Calculated properties

crystal, symmetry, case, theory, remark, calculated band gap [eV], expt.
CeFe2In3, No. 191, -, r2SCAN+SOC, doubtful, 0.00, -
LaZnCl5, No. 15, -, DFT-HSE06, -, 5.95, -
La2Ir3NiAs2P2, No. 115, 1/1 superlattice, DFT-PBEsol, -, 0.00, -
BaAl2H8, No. 166, -, DFT-HSE06, -, 4.84, -
CuTe2, No. 58, -, DFT-r2SCAN, -, 0.00, "CuTe2 (Pa-3): band gap 0 eV (a metal, no gap)"
SbSeCl, No. 62, -, DFT-HSE06, -, 2.14, -
CsSbTeO6, No. 74, -, DFT-HSE06, -, 2.62, -
ZrSe2, No. 166, "(0001) plane strained biaxially by +1.5%, remaining dimensions unchanged", HSE06+D3, -, 1.15, "unstrained ZrSe2 (P-3m1): band gap 1.12 eV (single crystal, optical absorption)"
NbF4, I4/mmm, -, HSE06+D3(BJ), -, 0.00, -
C13H8AgF3N2O3S2, No. 2, -, r2SCAN+rVV10, -, 2.51, -
NiGe3P4, No. 121, -, DFT-HSE06, -, 0.34, -
InSiP, R3m, -, optB88-vdW, -, 0.85, -
Ag2MgSiS2Se2, No. 5, -, DFT-HSE06, -, 2.23, -
HgGaAlTe3Se, No. 1, -, DFT-HSE06, -, 1.59, -
TlAc2OsO8, P-1, -, DFT-r2SCAN, -, 0.35, -
hexagonal MgB2, -, -, OFR2, -, 0.00, "band gap 0 eV (a metal, no gap)"
TiRuSi, No. 62, "(001) plane strained biaxially by -4.5%, remaining dimensions unchanged", r2SCAN+SOC, -, 0.00, -
SrCaTi2N4, P4mm, -, DFT-HSE06, -, 1.94, -
ordered BiOBr0.5I0.5, No. 99, "nanosheet, 2L", HSE06+D3(BJ), -, 2.26, "bulk BiOBr0.5I0.5 (alloy, P4/nmm): band gap 1.81 eV (diffuse-reflectance absorption edge)"
TiNi3AlGa, No. 25, -, DFT-PBEsol, -, 0.00, -
BaTiH4, R-3m, -, rMS-RPBEl, -, 0.00, -
B5CN4, No. 51, -, DFT-r2SCAN, -, 0.00, -
Heusler Co2FeSn, No. 225, -, v2-sregTM, -, 0.00, -
ordered Ta0.25Nb0.75As0.5P0.5, No. 8, "(001) plane strained biaxially by -3.6%, remaining dimensions unchanged", DFT-HSE06, -, 0.00, -
LiThNS, No. 129, -, DFT-HSE06, -, 3.10, -
Cs3Ac3PuO8, No. 166, -, DFT-r2SCAN, -, 1.31, -
MnCr2VO8, No. 65, -, r2SCAN+U, -, 0.00, -
Ca2Cu4Ga3Ge, No. 115, -, DFT-r2SCAN, -, 0.00, -
Hf6InBi, Pm-3, -, HSE12s, -, 0.00, -
Na2TcI6, No. 148, -, DFT-HSE06, -, 1.86, -
Al38VN39, P31m, -, DFT-HSE06, -, 2.76, -
CoIr6Zn, No. 12, -, DFT-r2SCAN, -, 0.00, -